Calculated properties

## Fd-3m Si(100) on I41/a BaWO4(001)
r2SCAN+rVV10 results
work of separation per unit area: 0.93 J/m2
minimum distance across the interface d_min: 1.77 Å
interface dipole: 1.47 eV

## tetragonal BaSm₂PtO₅ (#127)
r2SCAN results
ΔEf: -2.9 eV atom⁻¹

## monoclinic Am₄Cm₆O₁₉ (#8)
r2SCAN results
ΔEf: -3.1 eV atom⁻¹

## AlV2O4 (I41/amd)
r2SCAN+U results
ΔEf: -2.8 eV atom⁻¹

## monoclinic La₅Pd₅Au₂ (#12)
r2SCAN results
N(EF) including spin-orbit coupling: 0.63 per eV per atom

## monoclinic Sc₂(CN₂)₃ (#12)
HSE06 results
high-frequency relative permittivity: 4.82
refr. index: 2.19
optical birefringence: 0.808
reflectivity below the band gap: 0.140
electronic polarizability: 16.1 Å³ per formula unit

## rhombohedral ScTi₂Co₉ (#166)
r2SCAN results
Fermi-level density of states: 0.97 per eV per atom

## brannerite-type ZnV2O6 (C2/m)
r2SCAN+U results
cell volume per atom: 11 A^3/atom
lab value: ZnV2O6 (C2): volume = 11.07 Å³/atom (diffraction)